Benchmark for zinc-blende ZnSe

LO phonon
- calculated, HSEsol: 256 cm⁻¹
- calculated, r2SCAN+D4: 252 cm⁻¹
- calculated, BLYP: 223 cm⁻¹
- calculated, DFT (LDA): 253 cm⁻¹
- calculated, PBE+D3: 247 cm⁻¹
- calculated, r2SCANh: 252 cm⁻¹
- calculated, DFT-HSE06: 250 cm⁻¹
- calculated, PBE0: 251 cm⁻¹
- calculated, B3LYP: 240 cm⁻¹
- calculated, HSE06+D3: 262 cm⁻¹
- calculated, r2SCAN+rVV10: 252 cm⁻¹
- calculated, DFT-PBE: 235 cm⁻¹
- calculated, DFT-r2SCAN: 248 cm⁻¹
- calculated, DFT-PBEsol: 246 cm⁻¹
- lab: 253 cm⁻¹ (Raman scattering)
- lab: 252 cm⁻¹
- lab: 250 cm⁻¹ (zincblende)
- lab: 252.5 cm⁻¹ (bulk, unstrained)

Entropy at 300 K
- calculated, PET-OMAD-S (machine-learned potential): 72.46 J/(K mol ZnSe)
- calculated, DFT-PBE: 74.4 J/(K mol ZnSe)
- calculated, DFT (LDA): 70.8 J/(K mol ZnSe)
- calculated, DFT-PBEsol: 72.32 J/(K mol ZnSe)
- lab: 71.1 J/(mol K) (standard entropy, cubic, 298 K)

Debye temperature
- calculated, DFT-r2SCAN: 283.3 K
- calculated, r2SCAN+D3(BJ): 283.5 K
- calculated, DFT (LDA): 282.4 K
- calculated, DFT-PBEsol: 273.9 K
- calculated, MACE-MPA-0 (machine-learned potential): 264.7 K
- calculated, PET-MAD-S 1.6 (machine-learned potential): 280.5 K
- calculated, PET-OMat-S+D3(BJ) (machine-learned potential): 267.8 K
- calculated, rev-vdW-DF2: 261.2 K
- calculated, MACE-MPA-0+D3(BJ) (machine-learned potential): 264.6 K
- calculated, DFT-PBE: 267.9 K
- calculated, PET-OMAD-S (machine-learned potential): 269 K
- calculated, SevenNet-0+D3(BJ) (machine-learned potential): 243.8 K
- calculated, PBE+D3: 271.3 K
- calculated, PET-OMat-S (machine-learned potential): 270.4 K
- lab: 271.7 K (calorimetric, extrapolated to 0 K)
- lab: 271 K (zincblende, calorimetric, low-temperature limit)
- lab: 270 K (calorimetric, T to 0 limit, from fit to heat capacity data)
- lab: 273 K (from elastic constants, from measured elastic constants)

Highest zone-center phonon (calculated without LO-TO splitting)
- calculated, DFT-HSE06: 202 cm⁻¹
- calculated, AM05: 205 cm⁻¹
- calculated, r2SCAN+D3(BJ)-ATM: 208.7 cm⁻¹
- calculated, DFT-r2SCAN: 204 cm⁻¹
- calculated, DFT-PBEsol: 209.7 cm⁻¹
- calculated, rVV10: 193 cm⁻¹
- calculated, vdW-DF2: 175 cm⁻¹
- calculated, PET-OMat-S+D3(BJ) (machine-learned potential): 209.2 cm⁻¹
- calculated, DFT (LDA): 218.9 cm⁻¹
- calculated, r2SCAN+D4: 208 cm⁻¹
- calculated, rSCAN: 207.8 cm⁻¹
- calculated, PBE0: 203 cm⁻¹
- calculated, B3LYP: 190 cm⁻¹
- calculated, PET-MAD-S 1.6 (machine-learned potential): 208.6 cm⁻¹
- lab: 205 cm⁻¹ (zinc blende, powder, 300 K, Raman scattering)
- lab: 207 cm⁻¹ (zincblende, Raman scattering)

Lattice thermal conductivity at 300 K
- calculated, DFT-PBEsol: 19.53 W/(m K)
- calculated, DFT-r2SCAN: 19.73 W/(m K)
- calculated, PET-OMAD-S+D3(BJ) (machine-learned potential): 21.7 W/(m K)
- calculated, Boltzmann equation in the hybrid HSE06, by the Boltzmann equation in HSE06: 19.2 W/(m K)
- calculated, Boltzmann equation in r2SCAN+rVV10: 20.8 W/(m K)
- calculated, PET-MAD-S 1.6+D3(BJ) (machine-learned potential): 22.45 W/(m K)
- calculated, Boltzmann equation in r2SCAN: 19.7 W/(m K)
- calculated, PET-MAD-S 1.6 (machine-learned potential): 21.65 W/(m K)
- calculated, PET-OMAD-S (machine-learned potential): 18.4 W/(m K)
- calculated, PET-OMat-S (machine-learned potential): 15.86 W/(m K)
- lab: 0.19 W/(cm K), or 19 W/(m K) (thermal conductivity, 298 K)

Longitudinal speed of sound
- calculated, PET-OMat-S+D3(BJ) (machine-learned potential): 4.338 km/s
- calculated, r2SCAN+D3(BJ): 4.516 km/s
- calculated, PBE+D3(BJ): 4.343 km/s
- calculated, PET-OMAD-S (machine-learned potential): 4.308 km/s
- calculated, r2SCAN+D4: 4.413 km/s
- calculated, DFT-PBE: 4.277 km/s
- calculated, PET-MAD-S 1.6 (machine-learned potential): 4.375 km/s
- calculated, DFT-r2SCAN: 4.487 km/s
- calculated, DFT-PBEsol: 4.405 km/s
- calculated, Stillinger-Weber (force field): 4.324 km/s
- calculated, DFT (LDA): 4.522 km/s
- calculated, PBE+D3: 4.384 km/s
- calculated, SevenNet-0+D3(BJ) (machine-learned potential): 4.252 km/s
- calculated, WC: 4.412 km/s
- lab: 4.27 km/s (298 K)
- lab: 4.37 km/s